DFT results

According to DFT (PBEsol), marcasite-type NiAs<sub>2</sub> has a room-temperature resistivity of 16 μΩ cm.
At the r2SCAN meta-GGA level, W6Fe7 (R-3m) shows a mass density of 14.41 g cm⁻³, a formation energy ΔE<sub>cp</sub> relative to the most competing phases of 129 meV per atom, a crystal binding energy relative to isolated atoms of 6.06 eV per atom and an electronic density of states at the Fermi level N(E<sub>F</sub>) of 0.90 per eV per atom.
According to DFT (PBE), Zn substituting for Ga in GaAlSbBi (P3m1) (under +0.75% of biaxial strain in the (0001) plane (on the ordered crystal's own axes), 1 in 9) has a substitutional energy of 0.3 eV.
According to r2SCAN meta-GGA, CaPdAs (#194) has a magnetization M of 0.0 Bohr magnetons per atom.
At the r²SCAN+rVV10 level, LaHfRh<sub>2</sub> (#63) shows a mass density of 10.72 g cm⁻³, a crystal binding energy relative to isolated atoms of 6.46 eV per atom and an electronic density of states at the Fermi level N(E<sub>F</sub>) of 0.57 per eV per atom.
According to DFT (PBE), SrCu<sub>2</sub>O<sub>2</sub> (#141) has a static k value of 16.
At the r2SCAN meta-GGA level, RaTi<sub>2</sub>As<sub>2</sub>O (#123) shows a mass density of 6.49 g cm⁻³, a formation energy ΔE<sub>cp</sub> relative to the most competing phases of -53 meV per atom, a crystal binding energy relative to isolated atoms of 5.01 eV per atom and an electronic density of states at the Fermi level N(E<sub>F</sub>) of 0.08 per eV per atom.
At the r2SCAN meta-GGA level, Ca<sub>2</sub>Pd<sub>4</sub>InGe (#31) shows a ΔE<sub>f</sub> of -0.7 eV per atom.
At the r2SCAN meta-GGA level, MgNiGe (#62) shows a ΔE<sub>f</sub> of -0.4 eV per atom.
At the DFT (PBE) level, β-Si<sub>3</sub>N<sub>4</sub> (-2% [1-100] uniaxial strain) shows a lowest zone-center optical phonon frequency (negative if imaginary) of 169.6 cm^-1.
According to r2SCAN meta-GGA, HoPdHS (P4/nmm) has a ΔE<sub>f</sub> of -1.1 eV per atom.
According to DFT (PBEsol), CdHgSe<sub>2</sub> (#160) has a single-crystal elastic constant C44 of 12.68 GPa, a ν<sub>VRH</sub> of 0.370, a longitudinal sound speed in the polycrystalline material of 3.234 km/s, an aggregate shear-wave velocity V<sub>S</sub> of 1.467 km/s and a Debye temperature (elastic) of 161.0 K.
According to DFT (PBE), CsCl-type MgAu has a volume of 18 Å³ per atom. When it is measured, the volume is 17.48 Å³/atom (diffraction).
According to HSE06 hybrid DFT, CsPb<sub>2</sub>LaF<sub>8</sub> (#164) has a magnetization M of 0.0 Bohr magnetons per atom.
At the r²SCAN+rVV10 level, In<sub>2</sub>ICl (#166) shows a mass density of 4.86 g cm⁻³, a formation energy ΔE<sub>cp</sub> relative to the most competing phases of 71 meV per atom and a crystal binding energy relative to isolated atoms of 2.71 eV per atom.
According to PET-OMAD-S (machine-learned potential), RbKCl2 (P4/mmm) has a volume of 33 Å³ per atom.